Calculated properties

## Sb2AsSe2 (space group C2/m)
HSE06+D3 results
lattice constant a: 11.01 Å
lattice constant b: 4.018 Å
lattice constant c: 12.90 Å
crystallographic density Dx: 6.091 g/cc
average nearest-neighbour interatomic distance: 2.557 Å
angle β between the conventional lattice vectors a and c: 114.4 deg

## Ba2Sr2SnS5 (space group P1)
PBEsol results
lattice constant a: 6.099 Å
lattice constant b: 7.442 Å
lattice constant c: 7.485 Å
crystallographic density Dx: 4.277 g/cc
average nearest-neighbour interatomic distance: 2.937 Å

## fcc Ni, substitutional tungsten dopant, 12.5% W-doped
PBEsol results
lattice constant a: 3.529 Å
⟨dNN⟩ (dopant site, 12-fold coordination): 2.496 Å
lattice volume change on a per-atom basis: 5.918 %

## TiOCl (space group Pmmn)
LDA results
lattice constant a: 3.175 Å
lattice constant b: 3.941 Å
lattice constant c: 7.272 Å
lab value: a = 3.38, b = 3.79, c = 8.03 Å (diffraction, on the paper's own axes)

## hexagonal YAlO3
r2SCAN+D3 results
lattice constant a: 3.445 Å
lattice constant c: 11.345 Å
lab value: a = 3.68, c = 10.52 Å ((1,0)-type)

## MgTi2O4 (space group Fd-3m), Ni substituting for Ti, 12.5% Ni
r²SCAN results
lattice constant a: 8.468 Å
⟨dNN⟩ (dopant site, 6-fold coordination): 2.082 Å
lattice volume change on a per-atom basis: 0.461 %

## ZnO (space group I4cm), under biaxial strain of -1.5% in the (110) plane
r²SCAN results
lattice constant a: 6.395 Å
lattice constant c: 5.125 Å
crystallographic density Dx: 5.160 g/cc
average nearest-neighbour interatomic distance: 1.898 Å
shortest bond length from O to its first coordination sphere: 1.889 Å
distance from oxygen to the furthest atom in its first coordination sphere: 2.015 Å
lab value: unstrained ZnO (P63mc): density = 5.606 g/cm³ (bulk)

## Pd2AuMg (space group P4_2/mmc), uniaxial strain ε = +1.5% along [110]
r²SCAN results
lattice constant a: 6.538 Å
lattice constant c: 5.996 Å
crystallographic density Dx: 11.25 g/cc
average nearest-neighbour interatomic distance: 2.719 Å
shortest bond length from Pd to its first coordination sphere: 2.682 Å
distance from palladium to the furthest atom in its first coordination sphere: 3.373 Å

## BaTe4O9 (space group C2/c)
r2SCANh results
lattice constant a: 19.660 Å
lattice constant b: 4.548 Å
lattice constant c: 23.246 Å
angle β between lattice vectors a and c: 113.31 deg

## Fe3Ni5 (space group R3m)
PBEsol results
lattice constant a: 2.464 Å
lattice constant c: 48.74 Å

## TiCo6Ge6 (space group P6/mmm), uniaxial strain ε = -1% along [11-20]
r²SCAN results
lattice constant a: 4.982 Å
lattice constant c: 7.621 Å
crystallographic density Dx: 8.538 g/cc
average nearest-neighbour interatomic distance: 2.417 Å
shortest bond length from Ti to its first coordination sphere: 2.538 Å
distance from titanium to the furthest atom in its first coordination sphere: 3.133 Å

## Sn2O3 (space group C2/m), under biaxial strain of +1% in the (001) plane
r2SCAN+D3(BJ) results
lattice constant a: 14.72 Å
lattice constant b: 3.246 Å
lattice constant c: 7.960 Å
crystallographic density Dx: 5.915 g/cc
average nearest-neighbour interatomic distance: 2.074 Å
shortest bond length from O to its first coordination sphere: 2.037 Å

## MoN (space group P6_3/mmc), under biaxial strain of -2.4% in the (11-20) plane
r²SCAN results
lattice constant a: 2.808 Å
lattice constant c: 11.12 Å
crystallographic density Dx: 9.426 g/cc
average nearest-neighbour interatomic distance: 2.119 Å
shortest bond length from Mo to its first coordination sphere: 2.102 Å
distance from molybdenum to the furthest atom in its first coordination sphere: 2.183 Å
lab value: unstrained MoN (phase not stated): density = 9180 kg/m³

## Sc3Zn2Ga (space group P-3m1), zirconium-on-scandium substitution (8-fold site), site fraction 1/18
r²SCAN results
lattice constant a: 4.711 Å
lattice constant c: 5.772 Å
⟨dNN⟩ (dopant site, 8-fold coordination): 2.883 Å
lattice volume change on a per-atom basis: -0.078 %

## Ta4Mn (space group P-1)
r²SCAN results
lattice constant a: 3.132 Å
lattice constant b: 5.372 Å
lattice constant c: 5.374 Å
crystallographic density Dx: 15.63 g/cc
average nearest-neighbour interatomic distance: 2.682 Å
average bond length from Mn to its 8 closest atoms: 2.683 Å

## YMnFeSi2 (space group F222), under 6 GPa pressure
PBEsol results
lattice constant a: 5.364 Å
lattice constant b: 9.875 Å
lattice constant c: 16.18 Å
crystallographic density Dx: 5.948 g/cc
average nearest-neighbour interatomic distance: 2.399 Å
shortest bond length from Fe to its first coordination sphere: 2.258 Å

## ZrS3 (space group P2_1/m), uniaxial strain ε = -3% along [010]
r2SCAN+D3(BJ) results
lattice constant a: 5.163 Å
lattice constant b: 3.525 Å
lattice constant c: 9.073 Å
crystallographic density Dx: 3.799 g/cc
average nearest-neighbour interatomic distance: 2.328 Å
shortest bond length from Zr to its first coordination sphere: 2.587 Å
lab value: ZrS3 (P21/m): a = 5.12, b = 3.62, c = 8.98 Å (powder X-ray diffraction, on the paper's own axes); unstrained ZrS3 (monoclinic, P21/m): density = 3.66 g/cm³ (298 K)

## ordered Ga0.5Al0.5P (space group P3m1), uniaxial strain ε = +1% along [11-20]
r²SCAN results
lattice constant a: 3.852 Å
lattice constant c: 6.335 Å
crystallographic density Dx: 3.215 g/cc
average nearest-neighbour interatomic distance: 2.363 Å
shortest bond length from Ga to its first coordination sphere: 2.365 Å
distance from gallium to the furthest atom in its first coordination sphere: 2.373 Å

## Fr2CuAgO4 (space group Amm2)
HSE06 results
lattice constant a: 5.700 Å
lattice constant b: 5.521 Å
lattice constant c: 12.47 Å
crystallographic density Dx: 5.766 g/cc
average nearest-neighbour interatomic distance: 2.139 Å
shortest bond length from O to its first coordination sphere: 1.823 Å

## Ti3MnPd4 (space group P4/mmm)
r²SCAN results
lattice constant a: 3.108 Å
lattice constant c: 12.25 Å
crystallographic density Dx: 8.758 g/cc
average nearest-neighbour interatomic distance: 2.625 Å
shortest bond length from Pd to its first coordination sphere: 2.628 Å
distance from palladium to the furthest atom in its first coordination sphere: 3.261 Å

## TiTa2Ru6Al3 (space group P-3m1)
r²SCAN results
lattice constant a: 4.327 Å
lattice constant c: 10.59 Å

## CaFeOTe (space group P2_1/m), under biaxial strain of +2% in the (001) plane
r²SCAN results
lattice constant a: 4.172 Å
lattice constant b: 6.113 Å
lattice constant c: 6.972 Å
crystallographic density Dx: 4.688 g/cc
average nearest-neighbour interatomic distance: 2.314 Å
shortest bond length from Ca to its first coordination sphere: 2.353 Å

## Pd4S (space group P-42_1c)
r²SCAN results
lattice constant a: 5.150 Å
lattice constant c: 5.616 Å
crystallographic density Dx: 10.21 g/cc
average nearest-neighbour interatomic distance: 2.345 Å
shortest bond length from S to its first coordination sphere: 2.345 Å
distance from sulfur to the furthest atom in its first coordination sphere: 2.486 Å
lab value: a = 5.115, c = 5.59 Å (tetragonal, Pd4Se type), density = 10.27 g/cm³ (single crystal, 298 K)

## V2Sn (space group I4/mmm)
r²SCAN results
lattice constant a: 3.254 Å
lattice constant c: 8.880 Å
crystallographic density Dx: 7.794 g/cc
average nearest-neighbour interatomic distance: 2.641 Å
minimum interatomic distance: 2.567 Å

## SrMgAg5 (space group I-4m2), -0.5% biaxial strain in the (001) plane
r²SCAN results
lattice constant a: 7.228 Å
lattice constant c: 5.506 Å
crystallographic density Dx: 7.519 g/cc
average nearest-neighbour interatomic distance: 2.836 Å
shortest bond length from Mg to its first coordination sphere: 2.753 Å
distance from magnesium to the furthest atom in its first coordination sphere: 2.959 Å

## Y3Al5O12 garnet
HSE06+D3 results
lattice constant a: 11.905 Å
lab value: a = 12 Å (cubic)

## hcp Fe (space group P6_3/mmc), under biaxial strain of -1.5% in the (11-20) plane
r²SCAN results
lattice constant a: 2.413 Å
lattice constant c: 3.787 Å
crystallographic density Dx: 9.593 g/cc
average nearest-neighbour interatomic distance: 2.353 Å
shortest bond length from Fe to its first coordination sphere: 2.353 Å
distance from iron to the furthest atom in its first coordination sphere: 2.459 Å
lab value: unstrained Fe (α, bcc, Im-3m): density = 7.87 g/cm³ (298 K)

## Ni2GaSi (space group P4/mmm), Zn substituting for Ni, 1 in 16
r²SCAN results
lattice constant a: 2.813 Å
lattice constant c: 5.867 Å
⟨dNN⟩ (dopant site, 13-fold coordination): 2.631 Å
lattice volume change on a per-atom basis: 1.731 %

## TiSi3C4 (space group P3m1)
r²SCAN results
lattice constant a: 3.126 Å
lattice constant c: 10.40 Å
crystallographic density Dx: 3.398 g/cc
average nearest-neighbour interatomic distance: 1.906 Å
shortest bond length from Si to its first coordination sphere: 1.879 Å
distance from silicon to the furthest atom in its first coordination sphere: 1.907 Å

## Mg2Cd3S5 (space group Imm2), +2% biaxial strain in the (100) plane
r²SCAN results
lattice constant a: 4.020 Å
lattice constant b: 20.89 Å
lattice constant c: 5.901 Å
crystallographic density Dx: 3.661 g/cc
average nearest-neighbour interatomic distance: 2.506 Å
shortest bond length from Cd to its first coordination sphere: 2.553 Å

## C2ZnN2Te2 (space group C2/m), under 0.5 GPa pressure
HSE06+D3 results
lattice constant a: 13.30 Å
lattice constant b: 4.004 Å
lattice constant c: 5.960 Å
crystallographic density Dx: 3.910 g/cc
average nearest-neighbour interatomic distance: 1.650 Å

## MgIn2S4 (space group P6_3mc)
r2SCAN+D3(BJ) results
lattice constant a: 3.970 Å
lattice constant c: 23.91 Å
crystallographic density Dx: 3.890 g/cc
average nearest-neighbour interatomic distance: 2.474 Å
shortest bond length from Mg to its first coordination sphere: 2.366 Å
distance from magnesium to the furthest atom in its first coordination sphere: 2.604 Å
lab value: MgIn2S4 (spinel, Fd-3m): density = 4.132 g/cm³ (X-ray density)